Computed values

DFT-PBEsol run on hexagonal WC (space group P-6m2, No. 187), (0001)-plane biaxial strain: +1% finished: volume per atom = 10.5 Å3/atom; vs lab value: unstrained WC (P-6m2): volume 10.38 Å³/atom (300 K, diffraction)